Computed values

1. CeCoNiBi₂ intermetallic [P4/nmm, #129]: DFT-PBEsol E_f -0.24 eV per atom
2. magnesium copper phosphide (MgCuP) [P4/nmm, #129], (001) surface, 12.2 Å slab: DFT-PBEsol calculated band gap 0.18 eV
3. Hf2TiN3 [Immm]: DFT-PBEsol (remark: without LO-TO splitting) highest phonon wavenumber at q = 0 (without LO–TO splitting) 584 cm-1
4. TaRhNi₂ intermetallic [I4/mmm, #139]: DFT-PBEsol lowest zone-center optical phonon frequency (negative if imaginary) 143.7 cm-1
5. BeNa₂B₂O₅ [C2/c, #15], Be-on-B antisite (BeB), under the most favorable growth conditions for the defect: r²SCAN with HSE06 band edges (remark: further charges may be stable) energy of formation for net charge 0 with the electron chemical potential at the VBM 1.34 eV, energy of formation for net charge -1 with the electron chemical potential at the VBM 4.21 eV
6. PaCo5P2 [Immm]: DFT-r2SCAN interband ε2 averaged over 800–2500 nm 35
7. CsCmO₃ [Pm3̄m, #221]: DFT-r2SCAN wavelength of the dip in R(λ) 440 nm, R at the reflectance dip 3 %
8. Ba3AlF9 [Pnma], F vacancy, site 4c at 0.36 0.25 0.65: r²SCAN with HSE06 band edges ZPL energy for hole capture by the 0 charge state 6.67 eV, relaxation energy E_rel (hole capture, initial charge 0) 1.24 eV, average phonon energy ⟨ħω⟩ for hole trapping at a defect of charge 0 37 meV, lower limit of the Huang-Rhys parameter for hole capture at q = 0 33.6, classical hole capture barrier (q = 0) 5.97 eV, luminescence band maximum for radiative capture of a hole by the defect with charge 0 5.44 eV
9. neodymium rhodium silicide (NdRhSi₂) [Cmcm, #63]: DFT-r2SCAN incompressibility 127 GPa
10. BaCo₆Ga₁₂ intermetallic [R3̄m, #166]: DFT-r2SCAN 5d-projected local density of states at the Fermi level per eV per barium atom 0.15, 3d-projected local density of states at the Fermi level per eV per cobalt atom 0.86, 4s-projected local density of states at the Fermi level per eV per gallium atom 0.047, 4p-projected local density of states at the Fermi level per eV per gallium atom 0.22
11. Cmcm TiSi₂(021) on top of F4̄3m AlP(110): r²SCAN+rVV10 with HSE06 band edges (remark: this method failed a lab check: a barrier's change between two metals on one substrate) Schottky barrier Φn 0.521 eV, Schottky barrier Φp 1.74 eV
12. beta-LiAl [Fd-3m], +0.75% biaxial strain in the (110) plane: DFT-PBEsol average volume per atom 16.0 A^3/atom
13. MoTbO₄F [P2₁/c, #14]: DFT-r2SCAN electron DOS effective mass 6.0 m₀, effective density of states in the conduction band at room temperature 3.7e+20 per cm³, CB1–CB2 separation 0.00 eV, hole effective mass 3.7 m₀, mh* (DOS) 4.7 m₀, effective density of states in the valence band at room temperature 2.5e+20 per cm³
14. strontium bismuth telluride (Sr₂Bi₂Te₅) [P3̄m1, #164]: r²SCAN+rVV10 rigidity modulus 19.7 GPa, modulus of elasticity 49.2 GPa, lateral contraction ratio ν 0.25, ρ 6.32 g/cm³, bulk modulus 31.6 GPa, universal anisotropy 1.6
15. TiN(111) contact to Si(111) with germanium substituted for silicon at the interface, 1.95 x 10^14 cm^-2: DFT-HSE06 (remark: an idealized interface; the same calculation in r2SCAN failed its lab check) ΔE vs. main interface site (Si site, Si interior) 0.03 eV, energy at the substitutional site in the third Si atomic layer relative to the main interface site 0.00 eV
16. ilmenite magnesium titanate: LAK, under hydrostatic pressure incompressibility 177 GPa; vs expt.: bulk modulus = 161 GPa (single crystal, high-pressure single-crystal X-ray diffraction)